DFT results

| Formula | Space group | Case | Method | Remark | Result | experiment |
|---|---|---|---|---|---|---|
| KSbO3 | R-3 | at 300 K | DFT-r2SCAN | - | κph ∥ a 8.2 W/(m K); lattice thermal conductivity κl in the b direction 8.2 W/(m K); lattice thermal conductivity along the c axis 2.7 W/(m K) | - |
| C42H24N4 | P-1, #2 | - | r2SCAN+rVV10 | - | average Bader charge of C 0.08 e; average Bader charge of H 0.07 e; average Bader charge of N -1.25 e | - |
| hexagonal Na3Sb | - | - | revPBE+D3 | - | ΔEf -0.5 eV per atom | formation enthalpy = -200 kJ/mol (298 K, thermochemical tables) |
| ScThI6 | P-31m | - | r2SCAN+rVV10 | - | EFG tensor eigenvalue Vzz for Sc -3.68 ×10²¹ V/m²; electric field gradient asymmetry η at the scandium nucleus 0.00; magnitude of e²qQ/h at the Sc site 19.6 MHz; highest nuclear quadrupole resonance frequency of scandium 4.20 MHz; EFG tensor eigenvalue Vzz for Th -18.7 ×10²¹ V/m²; electric field gradient asymmetry η at the thorium nucleus 0.00 | - |
| ordered In0.75Ga0.25Se0.5S0.5 | R3m, #160 | +3% strain applied along the [11-20] axis | HSE06+D3(BJ) | - | calculated minimum vertical band gap 1.263 eV; elastic strain energy 5.019 meV/atom; uniaxial stress σ (positive in tension) 2.063 GPa | - |
| SrHfGeO5 | C2/c, #15 | - | DFT-r2SCAN | - | slope of Eg versus pressure 31.8 meV/GPa; calculated slope of Eg versus the natural logarithm of volume -3.39 eV; calculated hydrostatic deformation potential of the lowest direct gap (dE/d ln V) -3.39 eV; B 106 GPa | - |
| brookite TiO2 | - | - | DFT-r2SCAN | - | root-mean-square displacement of Ti along one axis at 0 K 0.040 Å; root-mean-square displacement of O along one axis at 0 K 0.054 Å | - |
| interface between Au3Ir and a-Al2O3 | - | - | DFT-r2SCAN | a learned potential made the glass; this method failed a lab check: effective work function on HfO₂ | effective gate work function φm,eff 5.08 eV | - |
| Y2MgIr3Ga4 | P-4m2, #115 | - | DFT-r2SCAN | - | resistivity–mean free path product along the worst axis 59.8 ×10⁻¹⁶ Ω m² | - |
| chalcopyrite InGaP2 | I-42d | gap: HSE06, wavelength: 775, thickness: 500 | an independent-particle absorption spectrum (r2SCAN, shifted to HSE06's gap) | - | calculated absorption onset relative to the band gap 0.05 eV; index of refraction n for 775 nm light 3.21; optical birefringence at 775 nm 0.018 | - |
| Mg2CoN2 | C2/m | - | DFT-r2SCAN | - | average Bader charge of Mg 1.70 e; average Bader charge of Co 0.54 e; average Bader charge of N -1.97 e | - |
| RbMn4O8 | P21/m, #11 | - | DFT-r2SCAN | the magnetic order is undecided | highest magnetic moment on any atom 3.17 Bohr magnetons; net magnetization 0.08 T; lowest energy among non-FM spin configurations, referenced to FM -26 meV per magnetic atom | - |